Computed values

In the lab, NiS (P63/mmc) shows a band gap of 0.15 eV (hexagonal NiAs-type, low-temperature phase, single crystal, optical reflectivity). DFT-HSE06 gives alpha-NiS [P63/mmc] a theoretical band gap of 0.00 eV.

DFT-HSE06 predicts that CoF$_{6}$Fe [No. 2] has a theoretical band gap of 3.86 eV.

DFT-HSE06 gives LaN$_{4}$PZn$_{2}$ [No. 121] a theoretical band gap of 3.27 eV.

DFT-HSE06 predicts that the ordered Cd$_{0.8}$Zn$_{0.2}$S$_{0.2}$Te$_{0.8}$(100) surface [No. 44] (4.4 Å film) has a theoretical band gap of 2.42 eV.

DFT-HSE06 gives AsS$_{6}$Sb$_{3}$ [No. 26] a theoretical band gap of 1.45 eV.

r2SCAN+rVV10 predicts that BiO$_{4}$Pb$_{2}$Tl [No. 35] has a theoretical band gap of 1.46 eV.

r2SCAN+D3(BJ) predicts that BGa$_{4}$P$_{5}$ [No. 160] (at 9 GPa) has a theoretical band gap of 1.04 eV.

DFT-r2SCAN gives double perovskite barium magnesium tungstate [No. 225] a theoretical band gap of 3.32 eV.